DFT results

[r2SCAN+rVV10] Cs3Ce2BiTe6 (space group C2/m): calculated band gap = 1.02 eV
[DFT-r2SCAN] Mg3Pd5Ag (space group P63/mcm): electrons per atom (filled shells, Pd 4d) = 9.6, band centre from the Fermi level (filled shells, Pd 4d) = -2.75 eV, electrons per atom (filled shells, Ag 4d) = 9.9, band centre from the Fermi level (filled shells, Ag 4d) = -4.96 eV
[r2SCAN+rVV10 shifted to the HSE06 gap] C8H10K4O13 (space group C2): refractive index at 589 nm (perpendicular to the ab plane) = 1.54, refractive index at 589 nm (along a) = 1.57, refractive index at 589 nm (along b) = 1.60
[r2SCAN+rVV10] SrAsS3 (space group P2_1/c, monoclinic): mean Bader basin volume (Sr) = 19.1 Å³, mean Bader basin volume (As) = 15.0 Å³, mean Bader basin volume (S) = 30.2 Å³
[DFT-r2SCAN] Ti5TaC3 (010) (space group C2/m, monoclinic): adsorption energy of H by r2SCAN = -1.22 eV
[DFT-PBEsol] Nb4CN (space group C2/m, monoclinic): longitudinal speed of sound in a polycrystal = 7.103 km/s, transverse speed of sound in a polycrystal = 3.899 km/s, elastic Debye temperature = 541.8 K
[DFT-r2SCAN] Au4Al3 (space group I4/mmm, tetragonal) (remark: metallic, and in good metals electrons carry most of the heat): electronic thermal conductivity by Wiedemann Franz at 300 K = 40 W/(m K), bulk over shear modulus = 3.58, longitudinal sound speed = 3.77 km/s, transverse sound speed = 1.70 km/s, mean sound speed = 1.91 km/s, Debye temperature = 224 K, minimum lattice thermal conductivity = 0.61 W/(m K)
[r2SCAN+SOC] WMo5N3 (space group P3m1, trigonal), Vac_N[0] center (site 1 of 3), vs. pure elements, 36 atoms/cell (remark: doubtful: it includes the strain energy of another functional's geometry): defect formation energy = 1.58 eV
[DFT-PBEsol] La2O2Te (lanthanum oxytelluride) (space group I4/mmm, tetragonal): density = 6.725 g/cm³, mean distance to the nearest neighbour = 2.599 Å, lattice constant a = 4.082 Å, lattice constant c = 12.96 Å, mean distance from the La site to its 4 nearest neighbours = 2.363 Å; vs lab value: a = 4.113, c = 13.08 Å (diffraction)
[DFT-r2SCAN] V3GeCN (space group P-3m1, trigonal): net moment = 0.00 μB/atom
[r2SCAN+rVV10] a-Hf0.61Ta0.31Ba0.08O2.08 (remark: a learned potential made the glass): density = 8.64 g/cm³
[r2SCAN+U] RaNiO3 (space group P6_3/mmc, hexagonal): density = 7.90 g/cm³, energy above competing phases = -83 meV/atom
[DD-RSH-CAM] InGa2AlAs4 (space group Pmm2, orthorhombic), lattice fixed to that of InGa2AlP4: calculated band gap = 1.88 eV
[DFT-r2SCAN] Mg5Au4Zn4 (space group I4/m, tetragonal): volume = 17.8 Å³/atom
[DFT-HSE06] beta-gallia, Be_Ga–Zn_Ga complex: binding energy (positive if they attract) (Be_Ga(0) + Zn_Ga(0) → Be_Ga–Zn_Ga(0)) = 0.74 eV, binding energy (positive if they attract) (Be_Ga(0) + Zn_Ga(-1) → Be_Ga–Zn_Ga(-1)) = 0.30 eV, binding energy (positive if they attract) (Be_Ga(-1) + Zn_Ga(-1) → Be_Ga–Zn_Ga(-2)) = -0.33 eV
[DFT-r2SCAN] La4IrCu3 (space group Pmm2, orthorhombic): net spin moment (with spin-orbit coupling) = 0.37 μB per formula unit
[r2SCAN+rVV10] CuMnInTe3 (space group Cm, monoclinic): mean electron mass = 0.48 m_e
[DFT-HSE06] GaN (gallium(III) nitride), Al_Ga–C_N complex (remark: shallow levels aren't counted): highest stable charge = 3 e, lowest stable charge = -1 e
[DFT-r2SCAN] MnNi2 (space group I4_1/amd, tetragonal): calculated band gap = 0.00 eV
[r2SCAN+rVV10] film of tetragonal FePt(100) on pyrochlore La2Zr2O7(110) (remark: this method failed a lab check: work of separation): work of separation = 1.10 J/m²
[r2SCAN+rVV10] Ba3VAs3O (space group Pnma, orthorhombic): net moment = 0.00 μB/atom
[DFT-r2SCAN] TaV2Si6 (space group C222): density of states within about 0.2 eV of the Fermi level = 0.451 states/eV per atom
[vdW-DF3-opt1] Rb2CdGeSe4 (space group I-4), I-4 order with 33% unlike pairs: calculated band gap = 0.71 eV
[r2SCAN+rVV10] PtSe2 (platinum(IV) selenide) (space group R-3m, rhombohedral): bulk modulus = 43 GPa